DFT results

## InRhDy₄ [F4̄3m, no. 216]
DFT (r2SCAN) results
bulk modulus B: 67 GPa

## CaIn2TiO6 [R3], at 600 K
DFT (r2SCAN) results
third- to second-order force ratio F3/F2 in percent at classical thermal displacements: 23
four-phonon share of heat-carrying phonon scattering in per cent: 10
percentage contribution of tunneling to thermal conductivity: 17

## SnPbRb₂Cl₆ [P2₁/c, no. 14]
r²SCAN+SOC results
valence-band spin splitting Δv: 0.00 meV
linear-in-k valence-band spin-splitting parameter: 0.00 eV Å
magnitude of the conduction-band spin splitting: 0.00 meV
conduction-band spin-splitting coefficient α: 0.00 eV Å

## EuGe2 [Cmmm], (110) surface, ending in Ge over Eu
DFT (r2SCAN) results
surface energy γ: 0.76 J m⁻²

## FeSbS [P21/c], (100) surface, ending in Sb over Fe, from the bulk band edges
hybrid DFT (HSE06) results
surface ionisation energy: 5.21 eV

## BiBaO₂I [Cmcm, no. 63], at 300 K
DFT (r2SCAN) results
median MFP of heat-carrying phonons: 19 nm
median heat-carrier speed: 1.6 km/s
median phonon lifetime (heat-carrying modes): 13 ps

## V₃Si(110) (Pm3̄n)/BAsO₄(100) (I4̄) interface
r²SCAN+rVV10 results
minimum distance across the interface d_min: 1.83 Å
interface dipole: -2.50 eV

## AgZrMg₂ [P4/mmm, no. 123]
DFT (r2SCAN) results
density of states at the Fermi level: 0.48 per eV per atom

## strontium disilicide [Pnma, no. 62]
DD-RSH-CAM results
calculated band gap: 1.13 eV
lab value: SrSi2 (P4132): band gap 0.04 eV (infrared optical conductivity)

## Mo in contact with AlP(110)
r²SCAN with HSE06 band edges results
remark: this method failed a lab check: a barrier's change between two contacts on one III–V crystal; this method failed a lab check: a barrier's change between two nitrides or other such compounds on Si or Ge
electron injection barrier: 0.547 eV
hole injection barrier: 1.71 eV

## BiPd₃Ca [Imma, no. 74]
DFT (r2SCAN) results
unscreened plasma energy of the conduction electrons: 3.99 eV
smallest principal Drude plasma energy ħω_p: 3.17 eV
lowest plasmon excitation energy: 10.18 eV
negative of the ratio of the real to the imaginary part of the permittivity at 633 nm: 0.36
solar absorptance of an opaque sample: 40 %
luminous transmittance of a 10 nm thick film: 28 %

## Ga₈Cu₄Y [I4/mmm, no. 139]
DFT (r2SCAN) results
lightness (L*): 88
color coordinate a*: 0.00
CIELAB b*: 0.00
chroma in the CIE L*a*b* colour space: 1